We ran PBEsol on hexagonal yttrium sesquioxide in P-3m1 and found that its elastic constant C33 is 182.4 GPa, its elastic constant C44 is 87.56 GPa, its Poisson's ratio (Hill average) is 0.347, its longitudinal speed of sound in a polycrystal is 6.233 km/s, its transverse speed of sound in a polycrystal is 3.014 km/s and its elastic Debye temperature is 426.2 K. Experiment gives Y2O3 (Ia-3) a Poisson's ratio of 0.3, a longitudinal speed of sound of 6.931 km/s (polycrystal, 99.7% dense, ultrasonic) and a transverse speed of sound of 3.712 km/s (polycrystal, 99.7% dense, ultrasonic). Experiment gives Y2O3 (cubic, Ia-3) a Debye temperature of 465 K (single crystal).
We ran r2SCAN+U+rVV10 on KMnO2 in Cmcm and found that its volume is 12.8 Å³ per atom.
When CsAgCdP4 in I-4m2 is calculated with HSEsol, the computed band gap is 0.00 eV.
When fluorite-type cobalt disilicide in Fm-3m is calculated with GFN1-xTB (tight binding), the lowest optical phonon at the zone centre (negative if imaginary) is 308.2 cm⁻¹.
When aluminium nitride (AlN) (ε_biax = -1% in the (0001) plane) is calculated with PBE, the electron effective mass is 0.30 electron masses.
We ran PBE+D3(BJ) on In4GaAlP6 in Cm (remark: doubtful: it includes the strain energy of another functional's geometry) and found that its formation energy is -0.30 eV per atom.
When lanthanum manganese oxide (LaMnO3) in Imma is calculated with r2SCAN, the volume is 12.0 Å³ per atom. Experimentally, LaMnO3 (Pnma) has a volume of 12.24 Å³/atom (298 K, diffraction).
We ran PBE on palladium ditelluride (PdTe2) in P-3m1 (at 3 GPa) and found that its volume is 23.9 Å³ per atom. As measured, PdTe2 (P-3m1) at ambient pressure has a volume of 23.90 Å³/atom (113 K, diffraction).
When Li3(CN2)(OCN) in P3m1 is calculated with HSE06, of the electrons alone, at long wavelengths, the birefringence is 0.307 and the refractive index is 1.561.
When an isolated sheet of WSSe in P-3m1 (thickness of 4 layers) is calculated with PET-OMat-S+D3(BJ) (machine-learned potential), the cleavage energy is 0.60 J/m².
We ran r2SCAN on Li2BaBeAs2 in I4/mmm (spin-paired calculation) and found that its density is 3.69 g/cm³ and its cohesive energy is 3.26 eV/atom.
When CaThAl4 in P6/mmm is calculated with r2SCAN, the volume is 24.3 Å³ per atom.